Task: estimate the PBE result for orthorhombic Pt$_{3}$Ga (Imma).
Answer: mean atomic volume 15 Å³/atom
Measurements on Pt3Ga (P4/mbm) find a volume of 14.76 Å³/atom (diffraction).

Q: What does PET-OMat-S (machine-learned potential) give for rhombohedral CaHgO$_{2}$ (R$\bar{3}$m)?
A: The mean atomic volume is 18 Å³/atom.

Q: What does MACE-MPA-0 (machine-learned potential) give for WSiC2 (P3m1)?
A: The mean atomic volume is 12 Å³/atom.

Q: What does r2SCAN+rVV10 give for orthorhombic NiTeO$_{4}$ (Cmmm)?
A: The mean atomic volume is 11 Å³/atom.

Q: What does r2SCAN+rVV10 give for rhombohedral ordered Sc$_{0.5}$Al$_{0.5}$N (R$\bar{3}$m)?
A: The mean atomic volume is 10 Å³/atom.

Task: estimate the r2SCAN result for orthorhombic MgFeGe (Pnma).
Answer: mean atomic volume 16 Å³/atom

Q: What does r2SCAN+rVV10 give for cubic RhAsSe (P2$_{1}$3)?
A: The mean atomic volume is 18 Å³/atom.

Task: estimate the PBEsol result for zincblende CdSe (+2.4% (111) biaxial strain).
Answer: mean atomic volume 29 Å³/atom
In experiments on unstrained CdSe (P63mc), the volume is 28.05 Å³/atom (diffraction).

Task: estimate the LDA result for zincblende ZnSe (+3% (110) biaxial strain).
Answer: mean atomic volume 23 Å³/atom
Measurements on unstrained ZnSe (F-43m) find a volume of 22.76 Å³/atom (diffraction).

Task: estimate the r2SCAN+rVV10 result for orthorhombic Sr$_{3}$CeS$_{7}$ (Imm2).
Answer: mean atomic volume 25 Å³/atom

Task: estimate the r2SCAN result for La2CdO4 (C2/m).
Answer: mean atomic volume 18 Å³/atom

Task: estimate the r2SCAN+rVV10 result for BeCN2 (P63mc).
Answer: mean atomic volume 9 Å³/atom

Task: estimate the PBE result for BeHfO3 (R-3c).
Answer: mean atomic volume 11 Å³/atom

Task: estimate the r2SCAN+U result for trigonal NiFe$_{3}$F$_{8}$ (P$\bar{3}$m1).
Answer: mean atomic volume 12 Å³/atom

Task: estimate the r2SCAN result for PaON (F-43m).
Answer: mean atomic volume 13 Å³/atom

Task: estimate the WC result for cubic ZrN.
Answer: mean atomic volume 12 Å³/atom
Experimentally, ZrN (Fm-3m) has a volume of 11.99 Å³/atom (diffraction).

Task: estimate the PBEsol result for cubic CsPbBr3 (Pm-3m).
Answer: mean atomic volume 41 Å³/atom
In the lab, it shows a volume of 40.45 Å³/atom (diffraction).

Task: estimate the BLYP result for tetragonal NiCuAl$_{2}$ (P4/mmm).
Answer: mean atomic volume 13 Å³/atom

Q: What does PBEsol give for trigonal PdPtSn$_{2}$ (P$\bar{3}$m1)?
A: The mean atomic volume is 20 Å³/atom.

Task: estimate the PBE result for La4O4SeS (C2/m).
Answer: mean atomic volume 20 Å³/atom

Task: estimate the PBEsol result for monoclinic CaCN$_{2}$ (C2/m).
Answer: mean atomic volume 14 Å³/atom
In experiments on CaCN2 (R-3m), the volume is 14.54 Å³/atom (diffraction).

Task: estimate the r2SCAN+rVV10 result for CsGaSnTe4 (I222).
Answer: mean atomic volume 42 Å³/atom

Q: What does r2SCAN give for CsSbTeO6 (P312)?
A: The mean atomic volume is 18 Å³/atom.

Task: estimate the revPBE+D3(BJ) result for 3C-SiC.
Answer: mean atomic volume 10 Å³/atom
In the lab, it shows a volume of 10.35 Å³/atom (diffraction).